First-principles data

| formula | symmetry | system | method | remark | result | experiment |
|---|---|---|---|---|---|---|
| xenotime-type DyAsO4 | - | - | PBEsol+SOC | - | largest spin moment on one atom 4.773 μB; largest orbital moment on one atom, in size 2.818 μB | - |
| TiMn2Pt | No. 123 | spin spiral with a rotation angle of 90° | DFT (PBEsol) | - | largest spin moment on one atom 2.103 μB; energy relative to the parallel start 4.288 meV per Mn atom | - |
| elpasolite Cs2NaUCl6 | - | - | HISS | - | largest spin moment on one atom 2.694 μB | - |
| SrReF6 | No. 148 | - | LDA+SOC | - | largest spin moment on one atom 2.274 μB; largest orbital moment on one atom, in size 0.187 μB | - |
| NaGdSe2 | No. 166 | (0001)-plane biaxial strain: -0.8% | DFT (PBEsol) | - | largest spin moment on one atom 6.937 μB; energy relative to the unstrained cell 0.950 meV/atom; mean in-plane stress, positive in tension -0.755 GPa | - |
| Ta2MnS2Se4 | No. 156 | - | mBEEF | - | largest spin moment on one atom 3.568 μB | - |
| Sr2PtH4 | I4/mmm | Rh substituting for Pt, 1 in 5 | DFT (r2SCAN) | doubtful: differences from other cells or methods may come from unequal k-meshes, smearings or other settings | largest spin moment on one atom 0.610 μB | - |
| BaSrCaFeO5 | No. 44 | - | PBEsol+SOC | doubtful: the k-mesh, or the interpolation on it, may be too coarse | largest spin moment on one atom 2.356 μB | - |
| ZrCo2Al | No. 225 | (110) facet, film thickness 6.4 Å | DFT (PBEsol) | - | largest spin moment on one atom 0.000 μB | - |
| ScCr2Ga4 | No. 139 | (101) facet, film thickness 7.8 Å | DFT (r2SCAN) | doubtful: the cells may be in different spin or electronic states, so their differences needn't come from the stated change | largest spin moment on one atom 3.233 μB | - |
| ordered K0.5Rb0.5UO3 | No. 225 | +3% [111] uniaxial strain, lateral dimensions fixed | hybrid DFT (HSE06) | - | largest spin moment on one atom 0.886 μB | - |
| Ni2SiO4 spinel | - | (110)-plane biaxial strain: +0.8% | DFT (r2SCAN) | - | largest spin moment on one atom 1.684 μB; energy relative to the unstrained cell 1.440 meV/atom; mean in-plane stress, positive in tension 3.076 GPa | unstrained Ni2SiO4 (Pnma): ordered moment 2.03 μB (for Ni, 2 K, neutron powder diffraction) |
| Cr3As2O8 | P-1 | - | r²SCAN+rVV10 | not the ground state | largest spin moment on one atom 3.257 μB | - |